With DFT (r2SCAN), we obtain for ScZnAlO4 [R3m] a lattice constant a of 3.221 Å, a lattice constant c of 25.31 Å, a density of 4.409 g/cm³, a mean distance to the nearest neighbour of 1.927 Å, a shortest distance from O to its first shell of neighbours of 1.860 Å and a longest distance from O to its first shell of neighbours of 2.134 Å.
Calculations on La$_{2}$Ti$_{2}$O$_{7}$ [P2$_{1}$, monoclinic] with PBE0 yield a lattice constant a of 7.739 Å, a lattice constant b of 5.554 Å, a lattice constant c of 13.102 Å and a cell angle β of 98.51 degrees. In experiments on it, a = 7.809, b = 5.546, c = 13.014 Å (powder diffraction, on the paper's own axes).
Calculations on NbGe2 [P3212] with DFT (r2SCAN) yield a lattice constant a of 4.980 Å and a lattice constant c of 6.775 Å.
Calculations on Hf$_{4}$Mn [Ibam, orthorhombic] (-1% biaxial strain in the (001) plane) with DFT (PBEsol) yield a lattice constant a of 5.723 Å, a lattice constant b of 12.51 Å, a lattice constant c of 5.401 Å, a density of 13.21 g/cm³, a mean distance to the nearest neighbour of 2.621 Å and a shortest distance from Hf to its first shell of neighbours of 2.551 Å.
With vdW-DF2, we obtain for InBr [Cmcm, orthorhombic] a lattice constant a of 4.684 Å, a lattice constant b of 13.255 Å and a lattice constant c of 4.931 Å. Experimentally, it has a = 4.46, b = 12.39, c = 4.73 Å (diffraction, on the paper's own axes).
Calculations on cubic NaClO$_{3}$ with PBE0 yield a lattice constant a of 6.618 Å. Experiment gives it a = 6.578 Å (powder, 305 K, X-ray diffraction).
With DFT (r2SCAN), we obtain for CdGa$_{4}$P$_{4}$Se [R3m, rhombohedral] (-1% uniaxial strain along [0001]) a lattice constant a of 3.914 Å, a lattice constant c of 48.66 Å, a density of 4.585 g/cm³, a mean distance to the nearest neighbour of 2.381 Å, a shortest distance from P to its first shell of neighbours of 2.361 Å and a longest distance from P to its first shell of neighbours of 2.478 Å.
With DFT (r2SCAN), we obtain for Cs$_{3}$Bi$_{3}$Te$_{2}$SSe$_{3}$ [Cm, monoclinic] a lattice constant a of 7.646 Å, a lattice constant b of 13.29 Å, a lattice constant c of 8.928 Å, a density of 5.932 g/cm³, a mean distance to the nearest neighbour of 3.083 Å and a β of the conventional cell of 107.0 °.
With hybrid DFT (HSE06), we obtain for Cs$_{4}$Na$_{2}$Li$_{2}$TeSe$_{3}$ [Fmm2, orthorhombic] (at 4.5 GPa) a lattice constant a of 9.381 Å, a lattice constant b of 9.414 Å, a lattice constant c of 15.41 Å, a density of 4.666 g/cm³, a mean distance to the nearest neighbour of 2.988 Å and a shortest distance from Se to its first shell of neighbours of 2.712 Å.
Calculations on In$_{3}$Ga$_{2}$P$_{2}$Sb$_{3}$ [R3m, rhombohedral] (-0.5% uniaxial strain along [0001]) with DFT (r2SCAN) yield a lattice constant a of 4.337 Å, a lattice constant c of 53.13 Å, a density of 5.245 g/cm³, a mean distance to the nearest neighbour of 2.609 Å, a shortest distance from Sb to its first shell of neighbours of 2.632 Å and a longest distance from Sb to its first shell of neighbours of 2.813 Å.
Calculations on CaIrO3-type MgSiO$_{3}$ (+1% uniaxial strain along [010]) with DFT (r2SCAN) yield a lattice constant a of 2.683 Å, a lattice constant b of 9.171 Å, a lattice constant c of 6.637 Å, a density of 4.083 g/cm³, a mean distance to the nearest neighbour of 1.846 Å and a shortest distance from Mg to its first shell of neighbours of 2.033 Å. Experimentally, unstrained MgSiO3 (phase not stated) has a density of 3.28 g/cm³.
Calculations on SrPtAl$_{2}$ [R$\bar{3}$m, rhombohedral] with DFT (r2SCAN) yield a lattice constant a of 4.324 Å and a lattice constant c of 17.07 Å.
Calculations on AuAg$_{4}$CuSn$_{4}$ [Pm, monoclinic] (+2% biaxial strain in the (001) plane) with DFT (PBEsol) yield a lattice constant a of 6.040 Å, a lattice constant b of 4.715 Å, a lattice constant c of 7.404 Å, a density of 9.255 g/cm³, a mean distance to the nearest neighbour of 2.769 Å and a shortest distance from Au to its first shell of neighbours of 2.738 Å.
Calculations on LaTaO$_{4}$ [Cmc2$_{1}$, orthorhombic] with hybrid DFT (HSE06) yield a lattice constant a of 3.940 Å, a lattice constant b of 14.80 Å, a lattice constant c of 5.636 Å, a density of 7.759 g/cm³, a mean distance to the nearest neighbour of 2.019 Å and a shortest distance from La to its first shell of neighbours of 2.381 Å. As measured, it has a = 3.946, b = 14.706, c = 5.664 Å (diffraction, on the paper's own axes).
Calculations on HfSnSe$_{2}$Te$_{2}$ [C2/m, monoclinic] with DFT (PBEsol) yield a lattice constant a of 14.25 Å, a lattice constant b of 3.813 Å, a lattice constant c of 7.111 Å, a density of 7.031 g/cm³, a mean distance to the nearest neighbour of 2.777 Å and a β of the conventional cell of 119.7 °.
Calculations on the point defect $\mathrm{Hf_{W}}$ in ZnWO$_{4}$ [P2/c, monoclinic] (1 in 4) with DFT (r2SCAN) yield a lattice constant a of 4.676 Å, a lattice constant b of 5.704 Å, a lattice constant c of 4.975 Å, a mean distance from the doped site to its 6 nearest neighbours of 2.090 Å and a change in volume per atom of 0.932 %.